Calculated properties

Calculations on vasilite (Pd16S7) with DFT-r2SCAN yield an absorption of a small sphere in water (400 to 700 nm) of 18 μm²/μm³ and an absorption of a small sphere in water (700 to 1350 nm) of 5.8 μm²/μm³.
Calculations on holes in K3Nb(O2)4 (I-42m) with HSE06+SOC (remark: The holes are so heavy that they may hop rather than move in bands, which the calculation assumes) yield a Seebeck coefficient at 300 K (doping 1e+18 per cm³) of 735 μV/K, a Seebeck coefficient at 300 K (doping 1e+19 per cm³) of 537 μV/K, a Seebeck coefficient at 300 K (doping 1e+20 per cm³) of 340 μV/K and a Seebeck coefficient at 300 K (doping 1e+21 per cm³) of 150 μV/K.
Calculations on Al3NiHf2 (R-3m) with the RPA on the bulk modulus (on r2SCAN's orbitals) yield a bulk modulus by the RPA of 136.6 GPa.
Calculations on FeAg2F5 (Immm) with r2SCAN+U yield a mean field temperature of 199 K, a Curie Weiss temperature of -205 K, a magnon bandwidth of 20 meV and a fastest magnon speed of 12 km/s.
With r2SCAN+rVV10, we obtain for SbTe5 (P2/m) an exfoliation energy of 21.3 meV/Å², an exfoliation energy of 112 meV/atom, an exfoliation energy without relaxing the layer of 30.0 meV/Å², a layer states at Fermi level of 0.35 per eV per atom and a layer work function of 5.05 eV.
Calculations on Mg4ZnO5 (C2/m) with DFT-r2SCAN yield a mean electron effective mass of 0.36 electron masses.
Calculations on CrTa2O6 (C2/m) with r2SCAN+U yield a distance to the next valence band of its spin of 0.82 eV.
With DFT-HSE06, we obtain for bismuth magnesium titanate (P21/c) (remark: without LO-TO splitting) a highest zone-center phonon frequency of 677 cm⁻¹.
With r2SCAN with HSE06 band edges, we obtain for the nitrogen self-interstitial in calcium thiocyanate (C2/c) a transition level above valence band (-2/-3) of 3.86 eV and a transition level below conduction band (-2/-3) of 0.74 eV.
Calculations on BiVS2 (P-1) with DFT-r2SCAN yield a plasma frequency of 4.03 eV, a rms Fermi velocity of 7.55 ×10⁵ m/s, a resistivity times mean free path of 27.2 ×10⁻¹⁶ Ω m², a lowest plasma frequency of 0.89 eV, a highest plasma frequency of 5.07 eV and a resistivity times mean free path along best axis of 18.9 ×10⁻¹⁶ Ω m².
In the lab, unstrained ZnS (10-layer polytype, P63mc) shows a volume of 19.76 Å³/atom (diffraction). With DFT (LDA), we obtain for 10H-zinc sulfide (ε_biax = -0.75% in the (11-20) plane) a volume of 18.5 Å³ per atom.
Calculations on MnHgBaBr4 (P21/m) with r2SCAN+U+rVV10 yield an energy above hull of 129 meV/atom, a density of 4.96 g/cm³ and a formation energy with spin-orbit coupling of -1.492 eV/atom.